DFT results

rocksaline MgMoN2 (ε_biax = +4.5% in the (10-10) plane) was studied in DFT-r2SCAN, where its computed Eg^dir equals 1.624 eV.

Within rVV10, C7H16F3NO3S [P-1, #2] is found to have a computed Eg^dir of 5.873 eV.

Within HSE12s, ordered In0.125Ga0.875As [R3m, #160] is found to have a computed Eg^dir of 1.001 eV.

Within DFT (LDA), Zn5S2SeTe2 [Cm] (+2% biaxial strain in the (001) plane, other dimensions held) is found to have a computed Eg^dir of 0.809 eV.

LaFCl2 [P6_3/mmc, #194] (ε_biax = -1.6% in the (0001) plane) was studied in HSE06+D3 (remark: doubtful: two programs disagree under rev-vdW-DF2), where its computed Eg^dir equals 6.063 eV.

Within DFT-PBEsol, the (110) surface plane of indium gallium aluminum selenide In2GaAlSe6 [C2/c, #15] (8.7-Å-thick slab) is found to have a computed Eg^dir of 1.377 eV.

Within HSE12s, the (001) surface plane of calcium magnesium germanide CaMgGe [P4/nmm, #129] (14.6-Å-thick slab) is found to have a computed Eg^dir of 0.520 eV.

Within DFT-r2SCAN, Pb3Hg3S4Se2 [P3m1, #156] is found to have a computed Eg^dir of 0.373 eV.

Within r2SCAN+SOC, Ir4P4TeSe3 [R3, #146] (at the lattice parameters of Ir4As4TeSe3) is found to have a computed Eg^dir of 1.777 eV.

β-NiC2O4 was studied in DFT (LDA), where its computed Eg^dir equals 0.547 eV.

Y2InGaN4 [Amm2] was studied in HSE12s+SOC, where its computed Eg^dir equals 2.385 eV.

Within evGW0@PBEsol, the gallium bromide GaBr2 [C2/m, #12] (under 6 GPa) is found to have a computed Eg^dir of 4.282 eV and a median photon energy of the optical transitions of 8.658 eV.

Cu2Al2SeS3 [C2, #5] (uniaxially strained by +1% along [010]) was studied in SOGGA, where its computed Eg^dir equals 1.490 eV.

Within DD-PBE0, ScSiSe3 [P-31m] is found to have a computed Eg^dir of 1.999 eV.

Within r2SCAN+D3(BJ), the aluminum nitride AlN [Fm-3m, #225] (ε_biax = +1% in the (001) plane) is found to have a computed Eg^dir of 6.361 eV. Experiment gives AlN (F-43m) a smallest direct gap of 5.93 eV (film, spectroscopic ellipsometry).

Within HSE06+D3(BJ), W3MoS2Se6 [P3m1, #156] is found to have a computed Eg^dir of 1.270 eV.